Task: estimate the DFT (r2SCAN) result for ordered CdSiP0.5SbAs0.5 [C2].
Answer: formation energy -0.08 eV/atom

Q: What does r2SCAN+rVV10 give for Nb2SnTe6 [C2/m]?
A: The formation energy is -0.40 eV/atom.

Task: estimate the DFT (r2SCAN) result for Ba2Cu4USe6 [P2_1/c].
Answer: formation energy -1.25 eV/atom

Q: What does DFT (r2SCAN) give for BaSr3Pd [Pm-3m]?
A: The formation energy is -0.27 eV/atom.

Task: estimate the DFT (r2SCAN) result for Ca4CdO5 [I4/mmm].
Answer: formation energy -2.83 eV/atom

Q: What does SevenNet-0 (machine-learned potential) give for Cd8S6TeSe [Pm]?
A: The formation energy is -0.61 eV/atom.

Q: What does MS0 give for La2Cr3Si [P6_3/mmc] (remark: doubtful: it includes the strain energy of another functional's geometry)?
A: The formation energy is 0.41 eV/atom.

Task: estimate the DFT (r2SCAN) result for MgAgGa4 [P2/m].
Answer: formation energy 0.02 eV/atom

Q: What does DFT (LDA) give for a sheet of NbSeTe [R3m] (1 layer)?
A: The formation energy is -0.59 eV/atom.

Task: estimate the DFT (r2SCAN) result for BaAu3GaS4 [Pbca].
Answer: formation energy -0.88 eV/atom

Task: estimate the DFT-PBEsol result for Y2PdGe [Amm2].
Answer: formation energy -0.93 eV/atom

Q: What does hybrid DFT (HSE06) give for CoGaGe [Pnma]?
A: The formation energy is 0.01 eV/atom.

Task: estimate the r2SCAN+U result for cubic RbNiF3 [Pm-3m].
Answer: formation energy -2.65 eV/atom

Task: estimate the DFT (r2SCAN) result for YCuSnS3 [Cmcm].
Answer: formation energy -1.19 eV/atom

Q: What does DFT (r2SCAN) give for Zr4TiCN4 [I4/m]?
A: The formation energy is -1.74 eV/atom.

Task: estimate the SevenNet-0 (machine-learned potential) result for IrGe [Pnma].
Answer: formation energy -0.35 eV/atom
As measured, it has a formation enthalpy of -66.21 kJ/mol, or -0.3431 eV/atom (direct synthesis calorimetry).

Q: What does DFT (r2SCAN) give for Cu7Be [Fm-3m]?
A: The formation energy is 0.01 eV/atom.

Q: What does MACE-MPA-0 (machine-learned potential) give for KLaGe2O6 [Imm2]?
A: The formation energy is -2.20 eV/atom.

Task: estimate the r2SCAN+rVV10 result for Cs2CdGeSe4 [I-42m].
Answer: formation energy -0.97 eV/atom

Task: estimate the DFT (r2SCAN) result for BiCuW2O8 [P-1].
Answer: formation energy -1.89 eV/atom

Task: estimate the DFT (r2SCAN) result for La11In6Ge4 [I4/mmm].
Answer: formation energy -0.79 eV/atom

Q: What does DFT (r2SCAN) give for Ti2FeCo [P4/mmm]?
A: The formation energy is -0.32 eV/atom.

Task: estimate the DFT (LDA) result for Y2LuAlS6 [R3].
Answer: formation energy -1.90 eV/atom

Task: estimate the DFT (r2SCAN) result for Ag3ZrCl2F6 [C2/m].
Answer: formation energy -2.19 eV/atom

Task: estimate the DFT (r2SCAN) result for Ti2NiCu3 [Fddd].
Answer: formation energy -0.14 eV/atom

Task: estimate the SCAN+rVV10 result for Sb3AlN3P [P3m1].
Answer: formation energy 0.36 eV/atom

Q: What does r2SCAN+rVV10 give for K2CaCu2Br6 [C2/m]?
A: The formation energy is -1.42 eV/atom.

Q: What does r2SCAN+rVV10 give for MnCr2Se4 [C2/m]?
A: The formation energy is -0.88 eV/atom.

Task: estimate the DFT (r2SCAN) result for TaNb2W2 [I4/mmm].
Answer: formation energy -0.06 eV/atom

Task: estimate the DFT (r2SCAN) result for Zr5Bi [Cmmm].
Answer: formation energy -0.16 eV/atom

Task: estimate the DFT-PBEsol result for CsHg2AlTe4 [I222].
Answer: formation energy -0.44 eV/atom

Task: estimate the DFT-PBEsol result for lisiguangite (CuPtBiS3).
Answer: formation energy -0.43 eV/atom